Calculated properties

According to PBEsol, delta-Al₃Ni₂ (at 2 GPa) has a resistivity at 300 K of 5.0 μΩ cm.
According to PBEsol, rock-salt hafnium carbide has a resistivity at 300 K of 13.4 μΩ cm. Experimentally, it has a resistivity of 40 μΩ cm (ceramic).
At the PBEsol level, LaYS₂ (No. 166) shows a resistivity at 300 K of 15.3 μΩ cm.
According to r2SCAN, SrIrSn2 (Cmcm) has a resistivity at 300 K of 24.9 μΩ cm.
At the PBEsol level, δ-AuSn (No. 194) (+1.6% biaxial strain in the (11-20) plane, other dimensions held) shows a resistivity at 300 K of 11.6 μΩ cm. Experiment gives unstrained AuSn (P63/mmc) a resistivity of 8 μΩ cm (298 K).
According to PBEsol, NbMoN₂ (No. 44) (on the lattice of WMoN2) has a resistivity at 300 K of 15.4 μΩ cm.
According to PBEsol, θ-CuGa₂ has a resistivity at 300 K of 7.1 μΩ cm.
According to PBEsol, beta-tin Si (I41/amd) has a resistivity at 300 K of 5.8 μΩ cm.
At the r2SCAN level, TaHf₂N₃ (No. 187) shows a resistivity at 300 K of 54.9 μΩ cm.
At the r2SCAN level, LuScS2 (R-3m) shows a resistivity at 300 K of 35.6 μΩ cm.
At the PBEsol level, rock-salt yttrium monosulfide (+1% uniaxial strain along [110]) shows a resistivity at 300 K of 19.9 μΩ cm.
According to r2SCAN, iridium has a resistivity at 300 K of 4.7 μΩ cm. Measurements on Ir (Fm-3m) find a resistivity of 4.71 μΩ cm (wrought metal).
At the r2SCAN level, hcp yttrium shows a resistivity at 300 K of 61.1 μΩ cm. Experimentally, Y (P63/mmc) has a resistivity of 57 μΩ cm (298 K).
According to PBEsol, Pa2AsP (R-3m) has a resistivity at 300 K of 12.4 μΩ cm.
According to r2SCAN, gamma-MoC (P-6m2) has a resistivity at 300 K of 8.5 μΩ cm. In the lab, MoC (phase not stated) shows a resistivity of 49 μΩ cm (293 K).
At the PBEsol level, iridium oxide (No. 136) (at 3 GPa) shows a resistivity at 300 K of 7.7 μΩ cm. When IrO2 (rutile, P42/mnm) at ambient pressure is measured, the resistivity is 49 μΩ cm (300 K).
At the r2SCAN level, γ-TiAl (P4/mmm) shows a resistivity at 300 K of 17.1 μΩ cm. Experiment gives TiAl (phase not stated) a resistivity of 48.5 μΩ cm (fused sample).
At the r2SCAN level, fluorite-type lutetium dihydride (No. 225) shows a resistivity at 300 K of 14.0 μΩ cm. In experiments on it, the resistivity is 9.3 μΩ cm (cubic fluorite, 295 K, four-probe resistivity).
At the PBEsol level, ZrMoN (No. 156) shows a resistivity at 300 K of 19.1 μΩ cm.
According to PBEsol, hexagonal molybdenum phosphide has a resistivity at 300 K of 10.2 μΩ cm.
According to r2SCAN, Ca₂RhH₆ (No. 225) has a resistivity at 300 K of 16.2 μΩ cm.
According to PBEsol, B2 cobalt aluminide (No. 221) (+1.6% biaxial strain in the (001) plane) has a resistivity at 300 K of 4.3 μΩ cm. When unstrained CoAl (Pm-3m) is measured, the resistivity is 16.6 μΩ cm.
According to r2SCAN, ThSnAs (P4/nmm) has a resistivity at 300 K of 32.1 μΩ cm.
According to PBEsol, CaNi₂Si₂ (No. 139) has a resistivity at 300 K of 12.6 μΩ cm.